KIn2ClBr2 (I4/mmm) | hybrid DFT (HSE06) (remark: without LO-TO splitting) | maximum zone-center phonon frequency (no LO-TO splitting) 130 cm⁻¹
La3V2N6 (I4/mmm) | DFT (r2SCAN) (remark: without LO-TO splitting) | maximum zone-center phonon frequency (no LO-TO splitting) 742 cm⁻¹
ScAlSe3 (#40) | r2SCAN+rVV10 (remark: has imaginary modes; without LO-TO splitting) | maximum zone-center phonon frequency (no LO-TO splitting) 408 cm⁻¹
Dy3AlC (Pm-3m) | DFT (r2SCAN) (remark: without LO-TO splitting) | maximum zone-center phonon frequency (no LO-TO splitting) 273 cm⁻¹
CS14 (#166), at p = 3 GPa | HSE06+D3(BJ) (remark: without LO-TO splitting) | maximum zone-center phonon frequency (no LO-TO splitting) 1562 cm⁻¹
K2MoBr5Cl (#5) | r2SCAN+U+rVV10 (remark: has imaginary modes; without LO-TO splitting) | maximum zone-center phonon frequency (no LO-TO splitting) 318 cm⁻¹
cesium tetrathiotungstate (#62) | r2SCAN+rVV10 (remark: without LO-TO splitting) | maximum zone-center phonon frequency (no LO-TO splitting) 492 cm⁻¹
MnPt2Al (#123) | DFT-PBEsol (remark: not the ground state; without LO-TO splitting) | maximum zone-center phonon frequency (no LO-TO splitting) 350 cm⁻¹
AgSbSeS (#160) | PET-OMAD-S (machine-learned potential) (remark: without LO-TO splitting) | maximum zone-center phonon frequency (no LO-TO splitting) 211 cm⁻¹
MnV2S6 (#12) | r2SCAN+D3(BJ) (remark: doubtful; without LO-TO splitting) | maximum zone-center phonon frequency (no LO-TO splitting) 407 cm⁻¹
D03-ordered Fe3Co | DFT (r2SCAN) (remark: without LO-TO splitting) | maximum zone-center phonon frequency (no LO-TO splitting) 311 cm⁻¹
WRuN2 (#156) | hybrid DFT (HSE06) (remark: doubtful: it relaxed to a cell whose proportions differ from the given one's by over 8%; without LO-TO splitting) | maximum zone-center phonon frequency (no LO-TO splitting) 777 cm⁻¹
AgMg2GaO4 (#121), [001], [100] shear strain component = +3.38% | SOGGA (remark: without LO-TO splitting) | maximum zone-center phonon frequency (no LO-TO splitting) 631 cm⁻¹
CaPt2ZnSi (#129) | hybrid DFT (HSE06) (remark: without LO-TO splitting) | maximum zone-center phonon frequency (no LO-TO splitting) 389 cm⁻¹
Ca2PbI6 (#162) | PBEsol+D3(BJ) (remark: without LO-TO splitting) | maximum zone-center phonon frequency (no LO-TO splitting) 209 cm⁻¹
Hf3Te2Se (#155) | PET-OMat-S (machine-learned potential) (remark: without LO-TO splitting) | maximum zone-center phonon frequency (no LO-TO splitting) 197 cm⁻¹
MnSeF (#156) | r2SCAN+rVV10 (remark: has imaginary modes; without LO-TO splitting) | maximum zone-center phonon frequency (no LO-TO splitting) 313 cm⁻¹
KIn5S8 (C2/m) | DFT (r2SCAN) (remark: has imaginary modes; without LO-TO splitting) | maximum zone-center phonon frequency (no LO-TO splitting) 359 cm⁻¹
Be2Zn2TeSe3 (#6), biaxially strained by +1% in the (100) plane | DFT-PBEsol (remark: without LO-TO splitting) | maximum zone-center phonon frequency (no LO-TO splitting) 494 cm⁻¹
ordered MnIn0.5Al0.5 (#123) | DFT-PBEsol (remark: without LO-TO splitting) | maximum zone-center phonon frequency (no LO-TO splitting) 332 cm⁻¹
La5Gd3O12 (P1) | DFT (r2SCAN) (remark: without LO-TO splitting) | maximum zone-center phonon frequency (no LO-TO splitting) 540 cm⁻¹
HfTi3Mo2Pt2 (#107) | PET-OMat-S (machine-learned potential) (remark: without LO-TO splitting) | maximum zone-center phonon frequency (no LO-TO splitting) 278 cm⁻¹
lithium hexafluororhodate(IV) (#136) | DFT (r2SCAN) (remark: has imaginary modes; without LO-TO splitting) | maximum zone-center phonon frequency (no LO-TO splitting) 650 cm⁻¹
TlCl2 (#88) | r2SCAN+rVV10 (remark: without LO-TO splitting) | maximum zone-center phonon frequency (no LO-TO splitting) 281 cm⁻¹
Fe3Cd2B2 (Cmmm) | MACE-MPA-0 (machine-learned potential) (remark: without LO-TO splitting) | maximum zone-center phonon frequency (no LO-TO splitting) 871 cm⁻¹
AuAlTe2 (Ibam) | r2SCAN+rVV10 (remark: without LO-TO splitting) | maximum zone-center phonon frequency (no LO-TO splitting) 356 cm⁻¹
3R-MoS2 (R3m) | HSE06+D3 (remark: without LO-TO splitting) | maximum zone-center phonon frequency (no LO-TO splitting) 495 cm⁻¹; vs lab value: MoS2 (P63/mmc): highest zone-centre phonon = 470 cm⁻¹ (300 K, infrared reflectivity)
K2SrCdBiSb (I212121) | SevenNet-l3i5 (machine-learned potential) (remark: without LO-TO splitting) | maximum zone-center phonon frequency (no LO-TO splitting) 135 cm⁻¹
ScMo2O7F (P2/c) | DFT (r2SCAN) (remark: without LO-TO splitting) | maximum zone-center phonon frequency (no LO-TO splitting) 938 cm⁻¹
SrB4S7 (#31) | DFT (r2SCAN) (remark: without LO-TO splitting) | maximum zone-center phonon frequency (no LO-TO splitting) 783 cm⁻¹
SnHg2MgTe4 (#82) | DFT-PBEsol (remark: without LO-TO splitting) | maximum zone-center phonon frequency (no LO-TO splitting) 226 cm⁻¹
KBaFeO3 (#64) | r2SCAN+U (remark: without LO-TO splitting) | maximum zone-center phonon frequency (no LO-TO splitting) 781 cm⁻¹